PbC4O4 [C2/m] by r²SCAN+rVV10 => lowest optical vibration at Γ -103 cm⁻¹, highest vibration at Γ, with the longitudinal shift 1796 cm⁻¹
Mg3Sb2 [P-3m1] by LAK => volume 26.9 Å³/atom [expt.: volume 26.18 Å³/atom (diffraction)]
Hf2Tc3Ir [P63/mmc, No. 194] by DFT-r2SCAN => formation energy -0.56 eV/atom
Li2MgSnS4 [Pna21, No. 33] by DFT-r2SCAN => volume 22.3 Å³/atom
Heusler LuPd2In by DFT (LDA) => volume 17.5 Å³/atom
HfVNbN3 [I4mm], on the lattice of HfTiNbN3 by r²SCAN+SOC => density of states within about 0.2 eV of the Fermi level 0.535 states/eV per atom
TlVO3·H2O [P21, No. 4] by DFT-r2SCAN => formation energy -1.68 eV/atom
half-Heusler TiPtGe [F-43m] by DFT-PBEsol => hole mass (harmonic mean over directions) 0.646 m_e
ZnO, (0001)-plane biaxial strain: +2% by DFT-PBEsol => strain normal to the (0001) plane -2.140 %
W2PtAl5 [P4/mmm, No. 123] by PET-MAD-S 1.6 (machine-learned potential) => shear modulus (Hill average) 81.63 GPa, Young's modulus (Hill average) 211.4 GPa, elastic constant C11 263.7 GPa, elastic constant C12 163.6 GPa, elastic constant C13 101.7 GPa, elastic constant C33 285.9 GPa
Tl3AsO4 [P63, No. 173] by r²SCAN, averaged at 300 K => mean hole mass 1.82 mₑ
TiSiO4 [Cmmm] by DFT-r2SCAN => hole mass (harmonic mean over directions) 1.738 m_e, shear modulus (Hill average) 160.8 GPa, Young's modulus (Hill average) 402.6 GPa, Poisson's ratio (Hill average) 0.252, longitudinal speed of sound in a polycrystal 10.69 km/s
Ta2TiB6 [R-3m] by DFT-PBEsol => density 9.936 g/cm³, mean distance to the nearest neighbour 1.970 Å, lattice constant a 5.315 Å, lattice constant c 9.727 Å, mean distance from Ti to its 12 nearest neighbours 2.398 Å, mean distance from Ta to its 12 nearest neighbours 2.403 Å
CaMn2Si2 [I4/mmm, No. 139] by DFT-PBE => density 4.23 g/cm³, energy above competing phases 25 meV/atom, cohesive energy 4.17 eV/atom, states at Fermi level 0.45 per eV per atom
HgZn3S3Te [Cm, No. 8] by HSE06+D3(BJ)-ATM => calculated band gap 0.92 eV
CdZn2Se2Te [P3m1, No. 156] by DFT-PBEsol => elastic constant C13 35.28 GPa, elastic constant C33 97.99 GPa, elastic constant C44 18.06 GPa, Poisson's ratio (Hill average) 0.327, longitudinal speed of sound in a polycrystal 3.845 km/s, transverse speed of sound in a polycrystal 1.948 km/s
AlSb, uniaxial strain ε = +1.5% along [110] by revPBE+D3 => energy relative to the unstrained cell 1.698 meV/atom, uniaxial stress, positive in tension 1.190 GPa
BaMg4Pt [Cmcm, No. 63] by r²SCAN+rVV10 => density 4.59 g/cm³, energy above competing phases 61 meV/atom, cohesive energy 2.97 eV/atom, states at Fermi level 0.64 per eV per atom
NaLiNb2O4 [P-3m1, No. 164] by DFT-PBE => static dielectric constant 13.5
SrAgTeF [P4/nmm, No. 129] by DFT-r2SCAN => density 6.24 g/cm³, energy above competing phases -16 meV/atom, cohesive energy 4.11 eV/atom
GdPt2Cd5 [Immm, No. 71] by a learned potential, which relaxed it where DFT didn't => volume, as a learned potential alone relaxes it 20.78 Å³ per atom, formation energy, as a learned potential alone relaxes it -0.422 eV per atom, energy above rivals, as a learned potential alone relaxes it 47 meV per atom
Y2Cu2O5 [P21212] by DFT-r2SCAN => density 5.39 g/cm³, cohesive energy 5.82 eV/atom
Li3SbS3 [R3m] by r²SCAN+rVV10 => density 2.90 g/cm³, energy above competing phases 40 meV/atom, cohesive energy 3.48 eV/atom
CuSb2Te2I [P-3m1, No. 164] by DFT-r2SCAN => density 6.08 g/cm³, energy above competing phases 85 meV/atom, cohesive energy 2.55 eV/atom, states at Fermi level 0.46 per eV per atom